Simulation summary

RbCdBe2F8 [C2/m] by HSE06 -> maximum magnitude of the atomic-sphere moment μ(F) 0.42 Bohr magnetons
monoclinic MnAsO4 [Cc, No. 9] by HSE06 -> maximum magnitude of the atomic-sphere moment μ(Mn) 3.36 Bohr magnetons
trigonal CePbKCl6 [P-31c, No. 163] by HSE06 -> maximum magnitude of the atomic-sphere moment μ(Ce) 0.98 Bohr magnetons
triclinic TiLi2KCl6 [P-1, No. 2] by HSE06 -> maximum magnitude of the atomic-sphere moment μ(Ti) 0.83 Bohr magnetons
double perovskite IrCuLa2O6 [P-1, No. 2] by HSE06 -> maximum magnitude of the atomic-sphere moment μ(Cu) 0.75 Bohr magnetons, maximum magnitude of the atomic-sphere moment μ(Ir) 0.54 Bohr magnetons; vs measured: ordered moment = 0.69 μB (triclinic double perovskite, for Cu, 1.6 K, neutron powder diffraction), ordered moment = 0.45 μB (triclinic double perovskite, for Ir, 1.6 K, neutron powder diffraction)
trigonal NpMnTlBr6 [P-31c, No. 163] by HSE06 -> maximum magnitude of the atomic-sphere moment μ(Mn) 4.56 Bohr magnetons, maximum magnitude of the atomic-sphere moment μ(Np) 3.77 Bohr magnetons
tetragonal CrCoO4 [I41md, No. 109] by HSE06 -> maximum magnitude of the atomic-sphere moment μ(Cr) 1.76 Bohr magnetons, maximum magnitude of the atomic-sphere moment μ(Co) 0.56 Bohr magnetons, maximum magnitude of the atomic-sphere moment μ(O) 0.14 Bohr magnetons
monoclinic Cu3Te2O6Cl2 [C2/m, No. 12] by HSE06 -> maximum magnitude of the atomic-sphere moment μ(Cu) 0.74 Bohr magnetons
monoclinic UCeNa2Cl8 [P2/m, No. 10] by HSE06 -> maximum magnitude of the atomic-sphere moment μ(U) 2.69 Bohr magnetons, maximum magnitude of the atomic-sphere moment μ(Ce) 0.98 Bohr magnetons
RaLaCuO2(BO3) [P4bm] by HSE06 -> maximum magnitude of the atomic-sphere moment μ(Cu) 0.68 Bohr magnetons
trigonal PdGeIrO6 [P-31c, No. 163] by HSE06 -> maximum magnitude of the atomic-sphere moment μ(Ir) 0.55 Bohr magnetons, maximum magnitude of the atomic-sphere moment μ(Pd) 0.18 Bohr magnetons
monoclinic PaCeSr2N4 [P2/m, No. 10] by HSE06 -> maximum magnitude of the atomic-sphere moment μ(Ce) 0.89 Bohr magnetons
monoclinic KFeS2O9 [P21/m, No. 11] by HSE06 -> maximum magnitude of the atomic-sphere moment μ(Fe) 3.96 Bohr magnetons, maximum magnitude of the atomic-sphere moment μ(O) 0.20 Bohr magnetons
rhombohedral Sc7NCl12 [R-3, No. 148] by HSE06 -> maximum magnitude of the atomic-sphere moment μ(Sc) 0.45 Bohr magnetons
NbVW2S8 [Pmm2] by HSE06 -> maximum magnitude of the atomic-sphere moment μ(V) 0.91 Bohr magnetons, maximum magnitude of the atomic-sphere moment μ(W) 0.23 Bohr magnetons, maximum magnitude of the atomic-sphere moment μ(Nb) 0.23 Bohr magnetons
monoclinic RaVP2O8 [C2/m, No. 12] by HSE06 -> maximum magnitude of the atomic-sphere moment μ(V) 0.79 Bohr magnetons